We ran r2SCAN on K2SnSe3 [P-1, no. 2] and found that its volume is 33.8 Å^3/atom.
When hcp Y is calculated with PBE+rVV10L, the volume is 32.3 Å^3/atom. In experiments on Y (P63/mmc), the volume is 33.79 Å³/atom (diffraction).
When Li2PtGa [F-43m] is calculated with optB88-vdW, the volume is 14.1 Å^3/atom. In experiments on it, the volume is 13.97 Å³/atom (diffraction).
We ran PBEsol on ScAlN2 [P4/mmm, no. 123] and found that its volume is 9.9 Å^3/atom.
We ran PBEsol on AlSb [F-43m] and found that its volume is 29.3 Å^3/atom. Measurements on it find a volume of 28.86 Å³/atom (diffraction).
When HfFeC2 [Amm2] is calculated with r2SCAN, the volume is 10.4 Å^3/atom.
We ran r2SCAN on Pd5B2 [C2/c, no. 15] and found that its volume is 12.4 Å^3/atom. Measurements on it find a volume of 12.26 Å³/atom (diffraction).
When PtSe [P42/mmc] is calculated with PBEsol, the volume is 21.3 Å^3/atom.
When CuAlBr4 [P-42c] is calculated with HSE06+D3, the volume is 27.5 Å^3/atom. Experimentally, CuAlBr4 (P-42c) has a volume of 29.04 Å³/atom (293 K, diffraction).
We ran PET-OMAD-S (machine-learned potential) on GaAlSb2 [I-42d, no. 122] and found that its volume is 28.8 Å^3/atom.
When Rb2CaHf11N16 [C2/m, no. 12] is calculated with r2SCAN, the volume is 15.1 Å^3/atom.
We ran PBE on GaAs (at 2 gigapascals) and found that its volume is 23.3 Å^3/atom. Measurements on GaAs (F-43m) at ambient pressure find a volume of 22.59 Å³/atom (diffraction).
We ran r2SCAN on Zr2Si2AsTe [I4/mmm] and found that its volume is 21.9 Å^3/atom.
When cubic CdSe [F-43m, no. 216] is calculated with PBE, the volume is 29.8 Å^3/atom. In experiments on CdSe (P63mc), the volume is 28.05 Å³/atom (diffraction).
We ran r2SCAN+rVV10 on WO2F2 [R3m, no. 160] and found that its volume is 16.0 Å^3/atom.
We ran r2SCAN on SrPd2Ag3 [Cmmm, no. 65] and found that its volume is 20.3 Å^3/atom.
We ran r2SCAN on C15 CaIr2 [Fd-3m] and found that its volume is 17.8 Å^3/atom.
We ran PBEsol on PdTa2Se6 [C2/m, no. 12] and found that its volume is 21.9 Å^3/atom.
When ZnPbSSe [P3m1, no. 156] is calculated with rev-vdW-DF2, the volume is 28.4 Å^3/atom.
When olivine LiMgPO4 is calculated with r2SCAN, the volume is 10.0 Å^3/atom. Measurements on it find a volume of 10.05 Å³/atom (diffraction).
When CaRhH3 [Pm-3m, no. 221] is calculated with r2SCAN, the volume is 9.6 Å^3/atom.
When LiSn [I41/amd, no. 141] is calculated with r2SCAN+rVV10, the volume is 20.8 Å^3/atom. When LiSn (P2/m) is measured, the volume is 20.53 Å³/atom (diffraction).
When cubic SrF2 [Fm-3m] (+0.75% biaxial strain in the (110) plane) is calculated with vdW-DF-cx, the volume is 16.2 Å^3/atom. Experimentally, unstrained SrF2 (Fm-3m) has a volume of 16.26 Å³/atom (diffraction).
When CoCuAl3 [P3m1, no. 156] is calculated with EAM (force field), the volume is 15.7 Å^3/atom.
We ran PBE+D3(BJ) on CaO and found that its volume is 13.7 Å^3/atom. In experiments on it, the volume is 13.91 Å³/atom (diffraction).
When Rb3Mg2PbBi3 [Cmme, no. 67] is calculated with r2SCAN+rVV10, the volume is 37.6 Å^3/atom.
We ran PBE on Ta2W5Ru [P4/mmm] and found that its volume is 16.3 Å^3/atom.
When B3 BeS is calculated with r2SCAN, the volume is 14.5 Å^3/atom.
When N-phase NaNbO3 is calculated with PET-OMat-S (machine-learned potential), the volume is 12.6 Å^3/atom. In experiments on NaNbO3 (R3c), the volume is 11.93 Å³/atom (84 K, diffraction).
We ran PET-OMAD-S+D3(BJ) (machine-learned potential) on chalcopyrite MgSiN2 [I-42d] (+2% uniaxial strain along [110]) and found that its volume is 10.4 Å^3/atom.
We ran r2SCAN on NbAsS [Immm, no. 71] and found that its volume is 17.6 Å^3/atom.
When AgAl [Pmmn] is calculated with MACE-MPA-0 (machine-learned potential), the volume is 16.8 Å^3/atom. When AgAl (R-3m) is measured, the volume is 17.18 Å³/atom (diffraction).